Simulation summary

formula & space group & system & method & remark & result & experimental value \\
\hline
Fe$_3$Pd$_3$Pt$_2$ & Pmmm, no. 47 & - & r²SCAN & - & magnetisation μ$_{0M}$ 1.20 T; Fermi-level spin polarization -45 % & - \\
LaCrSe$_3$ & Pnma, no. 62 & T = 600 K & r²SCAN & - & phononic part of the thermal conductivity 1.6 W m⁻¹ K⁻¹; κ$_{lat}$ without phonon-isotope scattering 1.6 W m⁻¹ K⁻¹; lattice thermal conductivity of a polycrystal with 100 nm grains 1.4 W m⁻¹ K⁻¹; thermal diffusivity due to phonons 0.88 mm²/s; volumetric specific heat at constant volume 1.79 MJ/(m³ K); C$_v$-weighted anharmonic phonon linewidth as % of frequency 2.3 & - \\
Ti6O2N & Pnnm & - & r²SCAN & - & colour parameter L* 76; a* 0.00; b* 3; chroma C* 3 & - \\
SrMg$_2$PtAu & I4mm, no. 107 & - & r²SCAN & - & mean net atomic charge of Sr from Bader analysis 1.42 e; mean net atomic charge of Mg from Bader analysis 1.49 e; mean net atomic charge of Pt from Bader analysis -2.43 e; mean net atomic charge of Au from Bader analysis -1.97 e & - \\
RbCuPdF$_5$ & Imma, no. 74 & - & r2SCAN+U & - & volume per atom 16 Å³ per atom & RbCuPdF5 (Pnma): volume = 16.70 Å³/atom (diffraction) \\
CaIn2O4 & Fd-3m & Sn on In's site & r2SCAN with HSE06 band edges & - & trap level E$_t$ − E$_v$ (0/+) 3.51 eV; trap depth E$_c$ − E$_t$ (0/+) 0.05 eV & - \\
Y$_2$ZnSe$_4$ spinel & - & Se interstitial & r2SCAN+rVV10 with HSE06 band edges & - & ZPL (e⁻ capture at q = +1) 0.70 eV; lattice relaxation energy for electron capture by the +1 charge state 0.42 eV; avg. phonon energy (e⁻ capture at q = +1) 21 meV; lower bound on the Huang–Rhys factor S for electron capture in charge state +1 20.0; classical electron capture barrier for charge state +1 0.05 eV & - \\
Br & Cmce & - & r2SCAN+rVV10 & - & calculated bandgap 1.9 eV & - \\
HfFeRhGa & F-43m & (111) surface, ending in half a plane of Fe over Hf and, on the other side, ending in half a plane of Fe over Ga & r²SCAN & - & surface energy averaged over both terminations 2.13 J m-2; mean tensile surface stress τ (in-plane average) 0.7 N/m & - \\
BaGa$_2$Sb$_2$(011) surface & Pnma, no. 62 & top layer Sb, then Ga & r2SCAN+rVV10 & - & scalar surface stress ½ Tr f (positive if tensile) 1.1 N/m & - \\
KAgHfS3 & P21/m & - & r²SCAN & - & occupied S 3p band center relative to the valence band maximum -2.76 eV & - \\
YPt$_5$Al$_2$(103) surface & I4/mmm, no. 139 & top layer Pt, then Y and, on the other side, top layer Al, then Pt & r²SCAN & - & surface energy averaged over both terminations 1.95 J m-2; mean tensile surface stress τ (in-plane average) 1.2 N/m & - \\
Ba$_2$Ca(BO$_3$)$_2$ & C2/m, no. 12 & n-type carriers & r2SCAN + SOC & - & thermopower S with 1e+18 carriers/cm³ at 900 K -621 μV K⁻¹; thermopower S with 1e+19 carriers/cm³ at 900 K -423 μV K⁻¹; thermopower S with 1e+20 carriers/cm³ at 900 K -232 μV K⁻¹; thermopower S with 1e+21 carriers/cm³ at 900 K -82 μV K⁻¹ & - \\
Ti$_2$Nb$_2$C$_3$N & Cmmm, no. 65 & - & BEEF-vdW & - & ΔE$_f$ -0.9 eV atom⁻¹ & - \\
AgZn$_2$InTe$_4$ & I-42m, no. 121 & - & DD-r2SCANH with spin-orbit coupling & - & calculated bandgap 1.4 eV & - \\
HfWO$_4$ & C2/m, no. 12 & - & HSE06 & - & calculated E$_g$^dir 1.54 eV; calculated band gap with SOC 1.00 eV & - \\
Ti$_2$HgBr$_4$(010) surface & C2/m, no. 12 & d$_{slab}$ = 3.4 Å & r²SCAN & - & calculated bandgap 0.6 eV & - \\
K2NiIO6 & C2/m & - & r²SCAN & - & number of electrons in occupied 3p states per K atom 6.0; occupied K 3p band center relative to the valence band maximum -11.83 eV; number of electrons in occupied 3d states per Ni atom 8.1; occupied Ni 3d band center relative to the valence band maximum -2.36 eV; number of electrons in occupied 5p states per I atom 1.5; occupied I 5p band center relative to the valence band maximum -6.38 eV & - \\
BaCdCl4 & I41/a & - & r2SCAN+rVV10 & - & ΔE$_f$ -2.2 eV atom⁻¹ & - \\
Ir$_2$Si & Fm-3m, no. 225 & - & LDA & - & lowest optical phonon frequency at Γ (imaginary shown as negative) 162.8 cm^-1 & - \\
NbSb$_2$ (20-1)/LaSeF (10-10) & - & - & r2SCAN+rVV10 with HSE06 band edges & this method failed a lab check: a barrier's change between two metals on one substrate & electron injection barrier 0.87 eV; hole injection barrier 1.58 eV & - \\
ordered ZnSe$_{0.5}$S$_{0.5}$ & P3m1, no. 156 & N substituting for S, in the growth regime where the defect forms most readily & r2SCAN with HSE06 band edges & - & energy of defect formation with the Fermi level at the gap centre 1.54 eV & - \\
Cu$_3$GaAl$_2$Se$_6$ & C2, no. 5 & - & r2SCAN + SOC & The undoped crystal's own electrons and holes change the coefficient by 10 μV/K or more up to 10¹⁸ per cm³ at 900 K, and the second set's often at heavier doping and lower temperature too. Those values hang on the gap, and on giving electrons and holes the same relaxation time. r2SCAN usually makes a gap too narrow. HSE06 gives these bands a gap of 1.87 eV & thermoelectric power of the undoped crystal along its lowest-resistivity direction at 600 K -665 μV K⁻¹; thermoelectric power of the undoped crystal along its lowest-resistivity direction at 900 K -465 μV K⁻¹; thermoelectric power of the undoped crystal along its second-best conducting axis at 600 K -708 μV K⁻¹; thermoelectric power of the undoped crystal along its second-best conducting axis at 900 K -483 μV K⁻¹; intrinsic S at T = 600 K along the principal axis with the smallest σ -734 μV K⁻¹; intrinsic S at T = 900 K along the principal axis with the smallest σ -494 μV K⁻¹ & - \\
KLaPuBr$_6$ & P-31c, no. 163 & - & r2SCAN+U & - & magnitude of e²qQ/h at the La site 6.64 MHz; highest NQR transition frequency for La 1.42 MHz; V$_{zz}$(Br) -6.92 ×10²¹ V/m²; Br quadrupolar asymmetry parameter η$_Q$ 0.15; magnitude of e²qQ/h at the Br site 51.6 MHz; highest NQR transition frequency for Br 25.9 MHz & - \\
YAg$_2$Zn$_{10}$ & Fmmm, no. 69 & - & r²SCAN & - & imaginary part of the interband dielectric function at 3 eV 15; imaginary part of the interband dielectric function at 5 eV 4.6 & - \\
ScCuRhSi2 & I-4m2 & - & PBEsol+DMFT & - & maximum dynamically screened moment of a d shell in the paramagnetic state 0.064 μ_B; largest equal-time local magnetic moment of any d shell 1.123 μ_B; quasiparticle mass enhancement factor m*/m$_b$ 1.037 & - \\
ZnAlON & Pmc2$_1$, no. 26 & - & r²SCAN & - & calculated E$_g$^dir 2.90 eV & - \\
InCl3 & C2/m & - & r2SCAN+rVV10 & - & pressure derivative of the band gap -36.3 meV/GPa; calculated change in band gap per unit volumetric strain 0.57 eV; calculated change in the smallest direct energy gap per unit volumetric strain 1.09 eV; modulus of hydrostatic compression 15.7 GPa & - \\
spinel ZnCr$_2$Se$_4$ & - & - & r²SCAN & - & fully spin-polarised energy range at the top of the valence band 0.09 eV; spin splitting between the conduction band edges 0.24 eV & - \\
amorphous Si66Zr19Mg15 oxynitride with 35% N & - & - & r2SCAN+rVV10 & a learned potential made the glass & specific mass 3.35 g/cm³ & - \\
HfTi$_2$Zn$_9$ & R-3m, no. 166 & - & r²SCAN & - & elastic constant C$_{11}$ 205 GPa; elastic constant C$_{12}$ 76.8 GPa; elastic constant C$_{13}$ 73.2 GPa; elastic constant C$_{33}$ 205 GPa; elastic constant C$_{44}$ 79.3 GPa; elastic constant C$_{14}$ 1.5 GPa & - \\
MgMnCl$_4$ & P2/m, no. 10 & - & HSE06+BSE & - & electron–hole binding energy of the lowest direct excitonic state 1.354 eV; energy of the first bright exciton 5.185 eV; 589 nm refractive index with excitonic contributions included 1.793 & - \\